Calculations on cubic Ag2O (Pn-3m) with PBEsol yield an average volume per atom of 17.3 A^3/atom. Experiment gives Ag2O (Pn-3m) a volume of 17.50 Å³/atom (diffraction). Calculations on CdSn4Te5 (P3m1) with r2SCAN+rVV10 yield an average volume per atom of 32.8 A^3/atom. With PBEsol, we obtain for MgCu2Ge (Fm-3m) an average volume per atom of 14.0 A^3/atom. Calculations on ZrTiTlC (P-3m1) with r2SCAN yield an average volume per atom of 16.9 A^3/atom. Calculations on ordered Ge0.5Si0.5C (P-6m2) with PET-OMat-S+D3(BJ) (machine-learned potential) yield an average volume per atom of 14.2 A^3/atom. Calculations on Zr3Ni2Be4 (C2/m) with r2SCAN yield an average volume per atom of 13.7 A^3/atom. Calculations on K8Li8Cd3S11 (P3m1) with r2SCAN+rVV10 yield an average volume per atom of 22.6 A^3/atom. With PBE, we obtain for Na3Fe2O3(PO4) (P1) an average volume per atom of 15.0 A^3/atom. Calculations on Eu2HfO5 (Cc) with r2SCAN yield an average volume per atom of 14.2 A^3/atom. With r2SCAN+rVV10, we obtain for hexagonal antiperovskite LiBa3N an average volume per atom of 40.0 A^3/atom. Calculations on LaTeBr (P21/c) with PBE yield an average volume per atom of 37.5 A^3/atom. Calculations on Zn3MnSe4 (P-43m) with r2SCAN+rVV10 yield an average volume per atom of 23.1 A^3/atom. Calculations on AgRhS2 (P21/m) with r2SCAN yield an average volume per atom of 19.3 A^3/atom. Calculations on Li2RhCu (P-6m2) with r2SCAN yield an average volume per atom of 12.9 A^3/atom. With MACE-MPA-0+D3(BJ) (machine-learned potential), we obtain for In2Ga3AlN6 (Cm) (biaxially strained by -1.2% in the (100) plane) an average volume per atom of 12.3 A^3/atom. Calculations on Ag2LuScO4 (R-3m) with r2SCAN+rVV10 yield an average volume per atom of 14.5 A^3/atom. Calculations on MgIrIn2 (P42/mnm) with r2SCAN yield an average volume per atom of 21.8 A^3/atom. With r2SCAN, we obtain for NiTi3S6 (P-31c) an average volume per atom of 17.1 A^3/atom. As measured, NiTi3S6 (P-31c) has a volume of 16.95 Å³/atom (diffraction). Calculations on ordered InP0.5Sb0.5 (R-3m) with PBEsol yield an average volume per atom of 23.8 A^3/atom. With vdW-DF3-opt2, we obtain for Cs2Ag3Cl (P321) (no spin) an average volume per atom of 35.3 A^3/atom. Calculations on ScMn6Ga6 (Amm2) with r2SCAN yield an average volume per atom of 15.4 A^3/atom. Calculations on GaB2P3 (I-4m2) with PET-MAD-S 1.6 (machine-learned potential) yield an average volume per atom of 14.2 A^3/atom. Calculations on MgRhSb (F-43m) with LDA yield an average volume per atom of 19.1 A^3/atom. With PBE+D3, we obtain for NaCl-type CaSe (biaxially strained by +2% in the (001) plane) an average volume per atom of 26.8 A^3/atom. With r2SCAN+U, we obtain for Tl2MnO3 (P1) an average volume per atom of 18.6 A^3/atom. Calculations on LiScAl6 (Fm-3m) with PBEsol yield an average volume per atom of 16.5 A^3/atom. With PBEsol, we obtain for Sc2V3Ru (R-3m) an average volume per atom of 15.9 A^3/atom. With r2SCAN, we obtain for Li4(BH4)Cl3 (P31c) an average volume per atom of 14.1 A^3/atom. With r2SCAN+U, we obtain for FeThI5Br (P-1) an average volume per atom of 47.1 A^3/atom. With r2SCAN, we obtain for Cu2ZnTcO6 (Cmmm) an average volume per atom of 10.4 A^3/atom. Calculations on VO2(ClO2) (C2) with r2SCAN yield an average volume per atom of 13.8 A^3/atom. With r2SCAN, we obtain for Hg2AuSbF6 (R-3) an average volume per atom of 15.7 A^3/atom.